First-principles data

At the HSE06 level, KMgCo2Cl8 (P-1, no. 2) shows a computed smallest direct gap of 0.44 eV.
According to HSE06, BiMg2VO6 (Cmcm, no. 63) has a computed smallest direct gap of 4.69 eV, a computed SOC-corrected band gap of 4.34 eV and a computed smallest direct gap including spin–orbit coupling (SOC) of 4.35 eV.
According to HSE06, ordered MgSn0.5Si0.5N2 (I-42m, no. 121) has a computed smallest direct gap of 3.18 eV, a computed SOC-corrected band gap of 2.67 eV and a computed smallest direct gap including spin–orbit coupling (SOC) of 3.18 eV.
When Cu3Nb2O8 (P-1) is measured, the band gap is 2.5 eV (film, 145 nm, 295 K, UV-vis absorption edge). According to r2SCAN, Cu3Nb2O8 (P-1, no. 2) has a computed smallest direct gap of 1.15 eV.
At the HSE06 level, BiInSeS2 (P21/m, no. 11) shows a computed smallest direct gap of 2.22 eV, a computed SOC-corrected band gap of 1.82 eV and a computed smallest direct gap including spin–orbit coupling (SOC) of 2.03 eV.
According to HSE06, Gd2(C3H2O6)3·6H2O (R32, no. 155) has a computed smallest direct gap of 5.85 eV.
According to HSE06, TlFe2SnO6 (P1) has a computed smallest direct gap of 0.39 eV.
According to HSE06, Rb2AgBiF6 (P21/c) has a computed smallest direct gap of 4.97 eV, a computed SOC-corrected band gap of 3.90 eV and a computed smallest direct gap including spin–orbit coupling (SOC) of 4.19 eV.